Calculated properties

r2SCAN gives NiTi3N4 (space group P21/m, monoclinic) an atomic volume of 10 Å³/atom.
PBEsol predicts that CdHe2SnF6 (space group Fm-3m, cubic) has an atomic volume of 15 Å³/atom.
r2SCAN gives Y2GeMoO8 (space group I-4, tetragonal) an atomic volume of 12 Å³/atom.
r2SCAN predicts that NaPdPu2S4 (space group Cmcm, orthorhombic) has an atomic volume of 23 Å³/atom.
CHGNet 0.3.0 (machine-learned potential) predicts that RuCoPbO6 (space group P312, trigonal) has an atomic volume of 13 Å³/atom.
r2SCAN gives KNp(SO4)2 (space group P-1, triclinic) an atomic volume of 13 Å³/atom. As measured, KNp(SO4)2 (P-1) has a volume of 13.09 Å³/atom (100 K, diffraction).
MACE-MPA-0 (machine-learned potential) gives Li5AgCu4 (space group Cmmm) (-0.75% uniaxial strain along [100]) an atomic volume of 14 Å³/atom.
r2SCAN+rVV10 gives Pb4SnS3Te2 (space group R3m) an atomic volume of 29 Å³/atom.
optB88-vdW gives ScHfTi2Sb2 (space group I4mm, tetragonal) an atomic volume of 21 Å³/atom.
r2SCAN+SOC gives La2Au3CuAl4 (space group P-4m2, tetragonal) an atomic volume of 20 Å³/atom.
r2SCAN gives Pd16Se7 (space group I-43m, cubic) an atomic volume of 17 Å³/atom.
r2SCAN predicts that a substitutionally disordered alloy of Ga1.875Sc0.125O3 (space group C2/m, monoclinic) has an atomic volume of 11 Å³/atom.
r2SCAN predicts that Ba3ZnIn2 (space group Cmmm, orthorhombic) has an atomic volume of 37 Å³/atom.
PET-OMAD-S (machine-learned potential) predicts that calcium titanate (space group Imma, orthorhombic) has an atomic volume of 11 Å³/atom. In experiments on CaTiO3 (Pnma), the volume is 11.18 Å³/atom (298 K, diffraction).
r2SCAN+rVV10 gives LaSeCl (space group Pnma, orthorhombic) an atomic volume of 25 Å³/atom.
MACE-MPA-0 (machine-learned potential) predicts that CaMg5As4 (space group P-3m1, trigonal) has an atomic volume of 23 Å³/atom.
r2SCAN gives Sn4SSeTe2 (space group Pmm2) an atomic volume of 30 Å³/atom.
r2SCAN gives LaCoH6 (space group R-3m, rhombohedral) an atomic volume of 8 Å³/atom.
PBEsol gives ordered Hf0.25Ti0.75Se2 (space group C2/m, monoclinic) (at 1.5 GPa) an atomic volume of 21 Å³/atom.
PBEsol gives KVF2Cl2 (space group P4/mmm, tetragonal) an atomic volume of 20 Å³/atom.
PBEsol0 predicts that barium cyanamide (space group R-3m, rhombohedral) has an atomic volume of 20 Å³/atom.
r2SCAN+U gives BaV10O17 (space group C2/c, monoclinic) an atomic volume of 11 Å³/atom.
r2SCAN+rVV10 predicts that Tm10In3Sb3 (space group P-62m, hexagonal) has an atomic volume of 26 Å³/atom.
vdW-DF3-opt2 predicts that P2Se (space group P21/m) has an atomic volume of 21 Å³/atom.